[r²SCAN+rVV10] NiCoPS3 (space group Pmn21): volume per atom = 14.3 Å³/atom
[DFT-r2SCAN] AlC2Hf (space group P-6m2): volume per atom = 13.3 Å³/atom
[PET-OMat-S (machine-learned potential)] chalcopyrite AgGaS2: volume per atom = 22.1 Å³/atom [lab value: volume = 21.15 Å³/atom (diffraction)]
[DFT-r2SCAN] Ga2Li3 (space group R-3m): volume per atom = 14.9 Å³/atom [lab value: volume = 15.30 Å³/atom (diffraction)]
[DFT-r2SCAN] In2GaAlP4 (space group Pc): volume per atom = 22.9 Å³/atom
[DFT-PBE] CdTe: volume per atom = 35.8 Å³/atom [lab value: volume = 34.01 Å³/atom (diffraction)]
[DFT-r2SCAN] eta-Ni3Ti (space group P63/mmc), no spin: volume per atom = 11.4 Å³/atom [lab value: Ni3Ti (P63/mmc): volume = 11.67 Å³/atom (diffraction)]
[DFT-r2SCAN] Cd8Hg6La2Zn3 (space group R-3m): volume per atom = 21.8 Å³/atom
[r²SCAN+rVV10] LiPo3Sr (space group C2221): volume per atom = 32.9 Å³/atom
[DFT-r2SCAN] B1 LaSb, no spin: volume per atom = 35.3 Å³/atom [lab value: LaSb (Fm-3m): volume = 34.35 Å³/atom (diffraction)]
[DFT-PBE] BaPbHf2O6 (space group P4/mmm): volume per atom = 14.7 Å³/atom
[DFT-r2SCAN] alpha-BiFeO3: volume per atom = 12.5 Å³/atom [lab value: volume = 12.46 Å³/atom (298 K, diffraction)]
[rev-vdW-DF2] hcp Re (space group P63/mmc), at 10 GPa: volume per atom = 14.4 Å³/atom [lab value: Re (P63/mmc) at ambient pressure: volume = 14.71 Å³/atom (diffraction)]
[DFT-r2SCAN] B2Ba2CaO6 (space group C2/m): volume per atom = 13.8 Å³/atom [lab value: volume = 13.76 Å³/atom (diffraction)]
[r²SCAN+rVV10] Ag2Hg3S4 (space group P-1): volume per atom = 22.6 Å³/atom
[DFT-r2SCAN] ordered Cs0.5Rb0.5N3 (space group P4/mcc): volume per atom = 20.2 Å³/atom
[r²SCAN+rVV10] GeTe2 (space group I-42d): volume per atom = 33.8 Å³/atom
[DFT-PBEsol] In4LuNiZn (space group P4/mmm): volume per atom = 20.0 Å³/atom
[r²SCAN+rVV10] BiO4U (space group R-3m): volume per atom = 13.5 Å³/atom
[r²SCAN+rVV10] CoF2 (space group P42/mnm): volume per atom = 11.4 Å³/atom [lab value: volume = 11.69 Å³/atom (diffraction)]
[DFT-r2SCAN] AlLiZn2 (space group P-6m2): volume per atom = 15.0 Å³/atom
[DFT-PBEsol] B8Hf3Nb (space group P6/mmm): volume per atom = 9.6 Å³/atom
[r²SCAN+U] Fe3F8 (space group Cmmm): volume per atom = 12.9 Å³/atom
[rev-vdW-DF2] BCY (space group Cmcm): volume per atom = 12.8 Å³/atom
[DFT-r2SCAN] SrPtN (space group I4/mmm): volume per atom = 19.2 Å³/atom
[DFT-PBE] ClCs3O (space group Pnma): volume per atom = 36.8 Å³/atom [lab value: volume = 34.30 Å³/atom (diffraction)]
[DFT-r2SCAN] NaLiPdS2 (space group Imm2): volume per atom = 20.4 Å³/atom
[DFT-r2SCAN] CrFe2GaGe2 (space group Cmmm): volume per atom = 15.2 Å³/atom
[r²SCAN+D3(BJ)] NaCl-type SeSr, -0.8% uniaxial strain along [110]: volume per atom = 30.2 Å³/atom [lab value: unstrained SeSr (Fm-3m): volume = 30.23 Å³/atom (diffraction)]
[DFT-PBEsol] Al2NP (space group P-4m2): volume per atom = 14.8 Å³/atom
[DFT-PBE] InN: volume per atom = 16.0 Å³/atom [lab value: volume = 15.39 Å³/atom (diffraction)]
[DFT-r2SCAN] AlF4K (space group Amm2): volume per atom = 13.8 Å³/atom [lab value: AlF4K (P4/mbm): volume = 13.05 Å³/atom (diffraction)]